When BaPdSiGe2 (space group I4mm) (+2.25% biaxial strain in the (001) plane) is calculated with LDA, the average DOS within approximately ±0.2 eV of the Fermi level is 0.389 states/eV per atom.
When Si7C (space group P-4m2) (+0.5% equibiaxial strain in (001)) is calculated with GGA-PBEsol, the average DOS within approximately ±0.2 eV of the Fermi level is 0.057 states/eV per atom, the energy relative to the unstrained structure is 0.487 meV/atom and the average in-plane stress (tensile positive) is 0.940 GPa.
As measured, unstrained Ta (Im-3m) has a plasma energy of 6.2 eV and a plasma energy of 7.2 eV (295 K, Drude fit). When bcc tantalum (-1% equibiaxial strain in (111)) is calculated with r2SCAN+SOC, the average DOS within approximately ±0.2 eV of the Fermi level is 1.309 states/eV per atom, the ⟨vF⟩ is 5.931 10⁵ m/s, the isotropically averaged Drude plasma energy is 8.775 eV, the ωp (basal plane) is 8.779 eV, the c-axis Drude plasma frequency is 8.768 eV and the directionally averaged resistivity–mean free path product is 4.314 10⁻¹⁶ Ω m².
When Nb2SiSb3 (space group P-4m2) is calculated with MS2, the average DOS within approximately ±0.2 eV of the Fermi level is 0.334 states/eV per atom.
When Fe2ZnSi (space group P4/mmm) is calculated with GGA-PBEsol, the average DOS within approximately ±0.2 eV of the Fermi level is 0.903 states/eV per atom, the ⟨vF⟩ is 2.815 10⁵ m/s, the electron spin polarization in an energy window around EF is -66.03 %, the largest atomic spin magnetic moment is 0.711 Bohr magnetons, the E_MCA (positive: easy axis, negative: easy plane) is 0.029 meV/atom and the MCA energy density (+ easy axis, − easy plane) is 0.424 MJ/m³.
When chi-WCo3 (ε = -3% along [0001], all other strain components zero) is calculated with WC, the average DOS within approximately ±0.2 eV of the Fermi level is 0.780 states/eV per atom, the electron spin polarization in an energy window around EF is -2.20 % and the largest atomic spin magnetic moment is 0.275 Bohr magnetons.
We ran PBEsol+SOC on CuPbSeTe (space group Pmn21) and found that its average DOS within approximately ±0.2 eV of the Fermi level is 0.525 states/eV per atom.
When WRu4Al3 (space group I4/mmm) (-0.75% uniaxial strain along [100]) is calculated with GGA-PBEsol, the average DOS within approximately ±0.2 eV of the Fermi level is 0.337 states/eV per atom and the uniaxial stress (+ tensile, − compressive) is -2.554 GPa.
In experiments on unstrained Co2FeSi (L2_1 full Heusler, Fm-3m), the ordered moment is 2.6 μB (for Fe, 300 K, XMCD at L2). We ran r²SCAN on Co2FeSi (space group Fm-3m) (+0.75% equibiaxial strain in (001)) and found that its average DOS within approximately ±0.2 eV of the Fermi level is 0.175 states/eV per atom, its ⟨vF⟩ is 9.081 10⁵ m/s, its electron spin polarization in an energy window around EF is 63.96 %, its largest atomic spin magnetic moment is 3.136 Bohr magnetons, its energy relative to the unstrained structure is 1.231 meV/atom and its average in-plane stress (tensile positive) is 2.527 GPa.
In experiments on unstrained Cu (Fm-3m), the plasma energy is 8.8 eV (Drude fit to optical data), the plasma energy is 8.4 eV (300 K, infrared Drude fit) and the plasma energy is 9 eV (approximate, Drude plasma energy). When copper (space group Fm-3m) (+2% [001] uniaxial strain) is calculated with MS0, the average DOS within approximately ±0.2 eV of the Fermi level is 0.291 states/eV per atom, the ⟨vF⟩ is 11.09 10⁵ m/s, the isotropically averaged Drude plasma energy is 9.223 eV, the ωp (basal plane) is 9.213 eV, the c-axis Drude plasma frequency is 9.241 eV and the directionally averaged resistivity–mean free path product is 6.461 10⁻¹⁶ Ω m².
When Nb2TiC3 (space group Immm) is calculated with r²SCAN, the average DOS within approximately ±0.2 eV of the Fermi level is 0.314 states/eV per atom, the isotropically averaged Drude plasma energy is 6.234 eV and the directionally averaged resistivity–mean free path product is 9.325 10⁻¹⁶ Ω m².
When Ru6PtNi2 (space group P-3m1) (in the unit cell of Fe6PtNi2) is calculated with HISS (remark: doubtful: it relaxed to a cell whose proportions differ from the given one's by over 8%), the average DOS within approximately ±0.2 eV of the Fermi level is 0.813 states/eV per atom.
When TiMnFePt (space group Pmmm) (+1.2% [001] uniaxial strain) is calculated with MVS (remark: doubtful), the average DOS within approximately ±0.2 eV of the Fermi level is 0.526 states/eV per atom, the ⟨vF⟩ is 2.992 10⁵ m/s, the electron spin polarization in an energy window around EF is -75.81 % and the largest atomic spin magnetic moment is 3.463 Bohr magnetons.
We ran HISS+SOC on Ge4SnC3 (space group P3m1) and found that its average DOS within approximately ±0.2 eV of the Fermi level is 0.108 states/eV per atom.
We ran GGA-PBEsol on A15 Ta3Sn (-2% equibiaxial strain in (110)) and found that its average DOS within approximately ±0.2 eV of the Fermi level is 1.015 states/eV per atom, its energy relative to the unstrained structure is 9.576 meV/atom and its average in-plane stress (tensile positive) is -4.781 GPa.
When TaTiNbAu (space group P4mm) is calculated with HSE, the average DOS within approximately ±0.2 eV of the Fermi level is 0.711 states/eV per atom and the ⟨vF⟩ is 4.331 10⁵ m/s.
When HfMnRu2 (space group P4/mmm) is calculated with r²SCAN, the average DOS within approximately ±0.2 eV of the Fermi level is 0.467 states/eV per atom, the ⟨vF⟩ is 4.742 10⁵ m/s, the electron spin polarization in an energy window around EF is 53.44 % and the largest atomic spin magnetic moment is 3.757 Bohr magnetons.
When SrVCoP2 (space group I-4m2) is calculated with r²SCAN, the average DOS within approximately ±0.2 eV of the Fermi level is 0.610 states/eV per atom, the electron spin polarization in an energy window around EF is -20.98 % and the largest atomic spin magnetic moment is 1.245 Bohr magnetons.
We ran LDA on Sn3InO (space group Pm-3m) and found that its average DOS within approximately ±0.2 eV of the Fermi level is 0.395 states/eV per atom.
When Mn2Co3Al (space group Cmmm) is calculated with WC, the average DOS within approximately ±0.2 eV of the Fermi level is 0.455 states/eV per atom, the electron spin polarization in an energy window around EF is 86.55 % and the largest atomic spin magnetic moment is 2.645 Bohr magnetons.
We ran r²SCAN on FeCoSn4 (space group I422) and found that its average DOS within approximately ±0.2 eV of the Fermi level is 0.514 states/eV per atom, its electron spin polarization in an energy window around EF is -12.49 % and its largest atomic spin magnetic moment is 2.406 Bohr magnetons.
We ran GGA-PBEsol on Nb4Al (space group Fmmm) (-1.5% [001] uniaxial strain) and found that its average DOS within approximately ±0.2 eV of the Fermi level is 0.993 states/eV per atom, its energy relative to the unstrained structure is 2.059 meV/atom and its uniaxial stress (+ tensile, − compressive) is -2.486 GPa.
When Pb3Ge2Si (space group P3m1) (on the lattice of Sn3Ge2Si) is calculated with GGA-PBEsol, the average DOS within approximately ±0.2 eV of the Fermi level is 0.103 states/eV per atom.
We ran GGA-PBEsol on the TiCoAl2 (11-20) surface (space group R-3m) (4.1 Å thick) and found that its average DOS within approximately ±0.2 eV of the Fermi level is 1.200 states/eV per atom, its electron spin polarization in an energy window around EF is -13.73 % and its largest atomic spin magnetic moment is 1.312 Bohr magnetons.
When HfRh2Ni (space group P4/mmm) is calculated with SCAN, the average DOS within approximately ±0.2 eV of the Fermi level is 0.893 states/eV per atom and the ⟨vF⟩ is 3.438 10⁵ m/s.
When Ge2Si2C (space group R3m) (+2.4% biaxial (0001) strain at constant perpendicular cell length) is calculated with SCAN, the average DOS within approximately ±0.2 eV of the Fermi level is 0.096 states/eV per atom.
We ran GGA-PBEsol on Mg6Co2Ag (space group P-3m1) and found that its average DOS within approximately ±0.2 eV of the Fermi level is 0.604 states/eV per atom, its electron spin polarization in an energy window around EF is -3.98 %, its Hill shear modulus is 28.08 GPa, its Hill Young's modulus EH is 73.65 GPa, its elastic constant C11 is 123.8 GPa and its elastic constant C12 is 45.55 GPa.
We ran GGA-PBEsol on the Zr2MoGe6 (001) surface (space group C222) (13.7 Å thick) (remark: doubtful) and found that its average DOS within approximately ±0.2 eV of the Fermi level is 0.466 states/eV per atom.
We ran optB88-vdW on a (001) film of ScPdIn2 (~11 Å thick, indexed on the ordered crystal's axes, outermost In replaced by Al) and found that its average DOS within approximately ±0.2 eV of the Fermi level is 0.646 states/eV per atom.
We ran r²SCAN on ordered Hf2.5Zr0.5Co2 (space group P4/mmm) and found that its average DOS within approximately ±0.2 eV of the Fermi level is 0.566 states/eV per atom, its electron spin polarization in an energy window around EF is 23.56 % and its largest atomic spin magnetic moment is 1.420 Bohr magnetons.
We ran LDA on TaN (space group P-62m) (+1.2% shear strain between [1-100] and [11-20]) and found that its average DOS within approximately ±0.2 eV of the Fermi level is 0.104 states/eV per atom.
When Ir2PtNi (space group I-4m2) is calculated with optB88-vdW (remark: doubtful: the average over energy may be far from the value at the Fermi level itself, and can even change the other way), the average DOS within approximately ±0.2 eV of the Fermi level is 1.188 states/eV per atom.